Simulation summary

r²SCAN gives SrHg4F12 (Im-3) a net magnetization of 0.0 Bohr magnetons per atom.
r2SCAN+rVV10 predicts that amorphous Si53Mg39B8 oxynitride with 27% N (remark: a learned potential made the glass) has a longitudinal elastic wave speed of 7.33 km/s and a transverse speed of sound of 4.15 km/s.
r2SCAN with HSE06 band edges predicts that the O_F defect in AuOF (#148) (host decomposition products as atomic reservoirs) has a formation energy (E_F = E_g/2) of 1.52 eV.
HSE06 predicts that CdZnAg4Si2S4Se4 (#1) has a computed VBM–CBM gap of 1.8 eV.
HSE06 + spin-orbit coupling predicts that SnAg2BaSe2S2 (#5) has an intrinsic σ/τ along the most conductive axis at 600 K of 7.7e-05 ×10¹⁸ per Ω m s, an intrinsic σ/τ along the most conductive axis at 900 K of 0.0048 ×10¹⁸ per Ω m s, an undoped conductivity-to-relaxation-time ratio in the second most conductive principal direction at 600 K of 6.3e-05 ×10¹⁸ per Ω m s, an undoped conductivity-to-relaxation-time ratio in the second most conductive principal direction at 900 K of 0.0039 ×10¹⁸ per Ω m s, a σ/τ (no doping, third principal direction, T = 600 K) of 3.6e-05 ×10¹⁸ per Ω m s and a σ/τ (no doping, third principal direction, T = 900 K) of 0.0022 ×10¹⁸ per Ω m s.
r2SCAN+rVV10 gives CaKAs (#129) a m* of holes parallel to the (001) plane of 3.0 m₀ and a hole mass parallel to the c-axis of 10 m₀.
r²SCAN predicts that Al7Ag2YCa2 (#166) has a ratio of absorption cross-section to particle volume for a small sphere suspended in water at wavelengths of 400 to 700 nm of 13 μm²/μm³ and a ratio of absorption cross-section to particle volume for a small sphere suspended in water at wavelengths of 700 to 1350 nm of 5.4 μm²/μm³.
r2SCAN+U predicts that MoTiF6 (#12) has a ρ of 3.40 g/cm3.
r²SCAN predicts that BiSn12In16 (#8) has an In-5s N(E_F) per eV per In atom of 0.11, an In-5p N(E_F) per eV per In atom of 0.28, a Sn-5s N(E_F) per eV per Sn atom of 0.069, a Sn-5p N(E_F) per eV per Sn atom of 0.38, a Bi-6s N(E_F) per eV per Bi atom of 0.045 and a Bi-6p N(E_F) per eV per Bi atom of 0.35.
HSE06 predicts that the Rh_Zr defect in tetragonal zirconium(IV) oxide (remark: further charges may be stable) has a charge-state transition level (3+/2+) referenced to the VBM of 0.73 eV, a charge-state transition level (3+/2+) under the CBM of 4.99 eV, a charge-state transition level (2+/0) referenced to the VBM of 1.65 eV, a charge-state transition level (2+/0) under the CBM of 4.07 eV, a charge-state transition level (0/−) referenced to the VBM of 2.44 eV and a charge-state transition level (0/−) under the CBM of 3.28 eV.
r²SCAN gives D03 Fe3Ge a net magnetization of 1.76 T and a spin polarization of the density of states at the Fermi level of -47 %. When Fe3Ge (Fm-3m) is measured, the saturation moment per atom is 1.323 μB (saturation magnetisation).
HISS gives Sn2ZrS2Se4 (#12) a computed E_g^dir of 1.708 eV.
r²SCAN predicts that Ca2Ni3IrSi4 (P-4m2) has a spectral reflectance R(λ) at 450 nm of 45 %, a spectral reflectance R(λ) at 550 nm of 55 %, a spectral reflectance R(λ) at 633 nm of 59 % and a spectral reflectance R(λ) at 650 nm of 60 %.
HSE06 + spin-orbit coupling predicts that electron carriers in GaSrBaGeN (#11) has a thermoelectric power at 300 K and a carrier density of 1e+18 cm⁻³ of -482 μV K⁻¹, a thermoelectric power at 300 K and a carrier density of 1e+19 cm⁻³ of -288 μV K⁻¹, a thermoelectric power at 300 K and a carrier density of 1e+20 cm⁻³ of -116 μV K⁻¹ and a thermoelectric power at 300 K and a carrier density of 1e+21 cm⁻³ of -27 μV K⁻¹.
PBEsol predicts that Ru3Nb2La (#123) (+1.6% isotropic strain within the (100) plane) has a cell volume per atom of 18 Å³/atom.
r2SCAN+rVV10 gives FeLiRb2As2 (#72) an enthalpy of formation of -0.6 eV atom⁻¹.